- NiSO4 (Cmcm), (112) surface, ending in O over O: r²SCAN+U outward displacement of the outermost O atoms relative to the slab centre 0.10 Å
- CrBaF6 (C2/m): r²SCAN+U shifted to the HSE06 gap energy at which direct absorption first reaches 1 per micrometre 3.25 eV, calculated offset of the absorption onset above the band gap 0.17 eV, energy at which direct absorption first reaches 10 per micrometre 4.93 eV, direct absorption coefficient at 589 nm 0.00 per μm, ideal solar cell efficiency η (thickness L = 0.5 μm, direct absorption) 1.6 %
- Mo3V2Ta2 (C2/m): r2SCAN elastic shear modulus 66.4 GPa, Young's modulus (Y) 182 GPa, transverse contraction ratio 0.37, mass density 11.4 g cm⁻³, modulus of hydrostatic compression 227 GPa, universal anisotropic index 0.66
- BaPtGe (P213): PET-OMat-S (machine-learned potential) mean atomic volume 27.0 Å³ per atom; vs lab value: volume = 25.59 Å³/atom (diffraction)
- BeCdTe2 (I-42d), point defect Cd(i): r²SCAN+rVV10 with HSE06 band edges (2+/1+) CTL above the VBM 1.03 eV, (2+/1+) CTL below the CBM 1.70 eV, (1+/0) CTL above the VBM 1.58 eV, (1+/0) CTL below the CBM 1.16 eV, (0/2-) CTL above the VBM 2.38 eV, (0/2-) CTL below the CBM 0.35 eV
- GaAg15Mg4 (P4/mmm): r2SCAN CIE 1976 lightness 92, colour parameter a* 0.00, b* value 20, CIELAB chroma C* 20
- cubic antiperovskite BiCa3N, point defect Fe(Ca): r²SCAN with HSE06 band edges (remark: further charges may be stable) unpaired electron count at charge 0 4
- Sc2B3C2 (Cmmm): r2SCAN scandium electric field gradient (Vzz) 3.00 ×10²¹ V/m², asymmetry parameter η of the Sc EFG tensor 0.01, size of the Sc NMR quadrupolar coupling CQ 16.0 MHz, frequency of the uppermost Sc NQR line 3.42 MHz, carbon electric field gradient (Vzz) -0.85 ×10²¹ V/m², asymmetry parameter η of the C EFG tensor 0.76